Crystal & Symmetry & System & Theory & Remark & Result & expt. \\
\hline
NaLuW2O8 & C2/c & - & r2SCAN & - & net moment 0.00 μB/atom & - \\
RhBi2 & P21/c & - & r2SCAN & - & energy of formation -0.22 eV/atom & - \\
K2GeI4 & Pba2 & - & PBE, at 0 K, by one route & - & spontaneous polarisation 11.1 μC/cm² & - \\
LiOH & P4$_{2}$ & - & r2SCAN & - & energy of formation -1.60 eV/atom & LiOH (tetragonal, P4/nmm): formation enthalpy = -484.9 kJ/mol (298 K) \\
cobalt telluride (CoTe) & P6$_{3}$/mmc & in the unit cell of RhTe & PBEsol & doubtful & spin polarisation near the Fermi level -34.27 % & - \\
Ga3AlPAs3 & Cm & +1.6% biaxial strain in the (010) plane & SevenNet-l3i5+D3(BJ) (machine-learned potential) & - & energy relative to the unstrained cell 4.521 meV/atom; mean in-plane stress, positive in tension 2.036 GPa & - \\
potassium sodium gold hydride (KNa$_{2}$Au$_{3}$H$_{9}$) & I4/mmm & - & r2SCAN with independent particles and HSE06's gap & - & limiting solar efficiency of a film 50 nm thick 25.1 % & - \\
D022 TiAl3 & I4/mmm & +0.8% uniaxial strain along [001] & r2SCAN & - & volume 15.7 Å³/atom & - \\
(CNCl)(CCl4) & P21/m & - & r2SCAN+rVV10 & - & volume 22.7 Å³/atom & - \\
VSe & P63/mmc & - & PBE & not the ground state; doubtful & mean Fermi velocity 2.694 10⁵ m/s & - \\
sodium calcium bismuth oxide (Na$_{3}$CaBiO$_{5}$) & P$\bar{1}$ & - & r2SCAN & - & energy of formation -1.88 eV/atom & - \\
(110)-oriented intermetallic RuFe$_{2}$Ni surface & P4/mmm & 4.2 Å thick & SevenNet-0 (machine-learned potential) & - & surface energy 1.58 J/m2 & - \\
Cs2CrF4 & Cmce & - & r2SCAN+U & the magnetic order is undecided & net moment 0.57 μB/atom & - \\
radium yttrium manganese oxide (RaYMn$_{2}$O$_{6}$) & Pmc2$_{1}$ & - & r2SCAN & - & largest atomic moment 2.98 μB; magnetisation 0.69 T; size of the spin polarisation at Fermi level 100 %; lead of parallel spins over the best other order 24 meV per magnetic atom & - \\
ScBeSi & P-6m2 & - & r2SCAN & - & energy of formation -0.63 eV/atom & - \\
tantalum iron phosphide (TaFeP) & Pnma & - & r2SCAN & - & shear modulus 158.4 GPa; Young's modulus 401 GPa & - \\
ordered Cs$_{0.5}$Li$_{1.5}$S & C2/m & - & r2SCAN+rVV10 & - & volume 21.5 Å³/atom & - \\
defect chalcopyrite ZnAl$_{2}$Se$_{4}$ & - & in the unit cell of CdAl$_{2}$Se$_{4}$ & PBEsol & - & bulk modulus 30 GPa & ZnAl2Se4 (defect chalcopyrite, I-4): bulk modulus = 43.7 GPa (second-order Birch-Murnaghan fit, high-pressure X-ray diffraction) \\
VMoO$_{5}$F & Pm & - & r2SCAN+rVV10 & - & energy of formation -2.35 eV/atom & - \\
Eu2H3I & P-3m1 & - & r2SCAN & - & density 6.50 g/cm³; energy above competing phases 1 meV/atom; cohesive energy 3.11 eV/atom & - \\
GeSiCl & P$\bar{3}$m1 & - & r2SCAN+rVV10 & - & net moment 0.00 μB/atom & - \\
La$_{2}$Br$_{2}$Cl & C2/m & - & HSE06 & - & computed least direct gap 0.91 eV & - \\
CsIO$_{3}$ & R3m & - & HSE06 & - & computed least direct gap 4.56 eV; density 4.79 g/cm³; energy above competing phases -82 meV/atom & band gap = 4.2 eV (powder); CsIO3 (monoclinic): density = 4.85 g/cm³ \\
NbSiAs & P4/nmm & - & WC & - & density of states within about 0.2 eV of the Fermi level 0.207 states/eV per atom & - \\